Calculated properties

AlGaN with 85% Al content doped with 10^18 cm⁻³ of silicon and grown at 1300 °C under Δμ(N) = −1 eV by r2SCAN (Freysoldt) → log10 of the free electrons per cm³ 17.76, log10 of the fixed negative charges per cm³ 16.83, supersaturation of the donor -0.0788 eV
HoIn$_{7}$Na (P4/mmm, no. 123) by r2SCAN → density 6.80 g/cm³, states at Fermi level 0.417 per eV per atom
ordered Sc$_{0.5}$In$_{0.5}$N (R$\bar{3}$m, no. 166) by GW (G0W0@PBEsol) → calculated band gap 3.03 eV
anatase titania (I4$_{1}$/amd, no. 141), (110) in-plane biaxial strain of +4.5% by PBEsol (remark: without LO-TO splitting) → top optical phonon 623 cm-1; vs lab value: unstrained TiO2 (anatase, I41/amd): highest zone-centre phonon = 639 cm⁻¹ (powder, Raman)